Calculated properties

At the DFT (PBEsol) level, RuO2 (P42/mnm, #136) ([110] axis strained uniaxially by -0.5%) shows an electron-phonon resistivity at 300 K of 38 μΩ-cm. Measurements on unstrained RuO2 (P42/mnm) find a resistivity of 35.2 μΩ cm (295 K).

According to DFT (r2SCAN), body-centered cubic Na has an electron-phonon resistivity at 300 K of 3 μΩ-cm. When Na (Im-3m) is measured, the resistivity is 4.69 μΩ cm (bcc, 293 K).

At the DFT (r2SCAN) level, LiCa2Pd2 (Immm, #71) shows an electron-phonon resistivity at 300 K of 7 μΩ-cm.

At the DFT (r2SCAN) level, D022 TiAl3 (I4/mmm, #139) shows an electron-phonon resistivity at 300 K of 10 μΩ-cm. Measurements on TiAl3 (I4/mmm) find a resistivity of 20 μΩ cm (film, approximate value).

At the DFT (r2SCAN) level, HfMo2 (Fd-3m, #227) shows an electron-phonon resistivity at 300 K of 12 μΩ-cm.

According to DFT (PBEsol), rutile IrO2 (-0.75% (100) biaxial strain) has an electron-phonon resistivity at 300 K of 8 μΩ-cm. Experimentally, unstrained IrO2 (P42/mnm) has a resistivity of 30 μΩ cm (295 K).

At the DFT (r2SCAN) level, ZrNbGa6 (P4/mmm, #123) shows an electron-phonon resistivity at 300 K of 17 μΩ-cm.

At the DFT (PBEsol) level, rock salt YAs (-3% (001) biaxial strain) shows an electron-phonon resistivity at 300 K of 17 μΩ-cm.

According to DFT (PBEsol), Ta2CrOs (Fm-3m, #225) has an electron-phonon resistivity at 300 K of 8 μΩ-cm.

At the DFT (r2SCAN) level, V2CN (P-6m2, #187) shows an electron-phonon resistivity at 300 K of 15 μΩ-cm.

According to DFT (r2SCAN), fcc Ca (Fm-3m, #225) has an electron-phonon resistivity at 300 K of 6 μΩ-cm. Measurements on Ca (Fm-3m) find a resistivity of 3.6 μΩ cm (273 K).

According to DFT (r2SCAN), CoRuAl2 (P4/mmm, #123) (1:1 superlattice) has an electron-phonon resistivity at 300 K of 7 μΩ-cm.

At the DFT (r2SCAN) level, face-centered cubic Pd shows an electron-phonon resistivity at 300 K of 10 μΩ-cm. In experiments on it, the resistivity is 10.73 μΩ cm (polycrystal, 298 K).

At the DFT (r2SCAN) level, AlB2-type TaB2 shows an electron-phonon resistivity at 300 K of 12 μΩ-cm. Experimentally, TaB2 (P6/mmm) has a resistivity of 14 μΩ cm.

At the DFT (r2SCAN) level, LiHfSiAs (P4/nmm, #129) shows an electron-phonon resistivity at 300 K of 16 μΩ-cm.

According to DFT (r2SCAN), fluorite-type NbH2 (Fm-3m, #225) has an electron-phonon resistivity at 300 K of 13 μΩ-cm.